{"formula": "Cs₃TaSe₄", "sg": "I4̄2m, tetragonal", "xc": "MN15-L", "remark": "doubtful", "reciprocal of the direction-averaged inverse hole effective mass [m0]": 2.381}
{"formula": "HgMoIr₂", "sg": "P4/mmm, tetragonal", "xc": "PET-MAD-S 1.6 (machine-learned potential)", "VRH shear modulus G [GPa]": 92.00, "isotropic Young's modulus in the Voigt–Reuss–Hill (VRH) scheme [GPa]": 242.2, "C11 [GPa]": 371.7, "C12 [GPa]": 131.5, "C13 [GPa]": 150.8, "C33 [GPa]": 369.5}
{"formula": "RbK(NH₂)₂", "sg": "Pm, monoclinic", "xc": "r2SCAN+rVV10", "in-plane effective electron mass m*_e,∥ [m0]": 0.43, "conduction-band density-of-states effective mass [m0]": 0.43, "effective density of states for electrons at T = 300 K [per cm³]": 7.1e+18, "gap to the next-higher conduction band [eV]": 1.65, "hole effective mass m_p* [m0]": 1.9, "in-plane effective mass of holes [m0]": 1.3}
{"formula": "NiCO₅", "sg": "P1, triclinic", "case": "two-dimensional crystal, thickness 1 layer", "xc": "r2SCAN+rVV10", "cleavage energy [J m⁻²]": 0.31}
{"formula": "Zn₄Te₃Se", "sg": "P4̄3m, cubic", "case": "antisite Se on the Zn sublattice (Se_Zn)", "xc": "r2SCAN+rVV10 with HSE06 band edges", "number of unpaired electrons (q = +2)": 0.00, "number of unpaired electrons (q = +1)": 1, "number of unpaired electrons (q = 0)": 0.00, "number of unpaired electrons (q = -2)": 0.00}
{"formula": "zinc telluride", "sg": "P6₄22, hexagonal", "case": "+0.75% [0001] uniaxial strain", "experiment": "unstrained ZnTe (F-43m): volume 28.08 Å³/atom (diffraction)", "xc": "DFT-PBEsol", "cell volume per atom [A^3/atom]": 25.2}
{"formula": "Fe₂Ni₃Pd₄", "sg": "C2/m, monoclinic", "xc": "DFT-r2SCAN", "free-carrier plasma frequency [eV]": 5.43, "root mean square (RMS) electron velocity on the Fermi surface [×10⁵ m/s]": 4.03, "product of resistivity and mean free path [×10⁻¹⁶ Ω m²]": 10.1, "lowest plasma frequency ω_p [eV]": 4.67, "maximum plasma frequency [eV]": 6.15, "resistivity–mean free path product along the best axis [×10⁻¹⁶ Ω m²]": 7.24}
{"formula": "LaCu₂Si₂", "sg": "I4/mmm, tetragonal", "xc": "DFT-r2SCAN", "cell volume per atom [A^3/atom]": 17.0}
{"formula": "ZrPt6Cu", "sg": "P4/mmm", "xc": "DFT-r2SCAN", "589 nm reflectivity [%]": 59.79, "n(589 nm)": 4.519, "optical constant k at λ = 589 nm": 3.807, "n(193 nm)": 1.325, "optical constant k at λ = 193 nm": 1.871}
{"formula": "Mg2SnGeN4", "sg": "Pmn21", "case": "Sb on Ge's site", "xc": "r2SCAN with HSE06 band edges", "(0/+1) charge transition level above the VBM [eV]": 2.70, "(0/+1) charge transition level below the CBM [eV]": 0.03}
{"formula": "HfW₂NbSi₄", "sg": "Pmm2, orthorhombic", "xc": "DFT-PBEsol", "remark": "without LO-TO splitting", "highest optical phonon frequency at Γ [1/cm]": 411}
{"formula": "Na₃SbO₃", "sg": "I4̄3m, cubic", "case": "Cr on the Sb site (Cr_Sb)", "xc": "r2SCAN with HSE06 band edges", "emission bandwidth at 300 K for electron capture by a center of charge +1 [eV]": 0.68}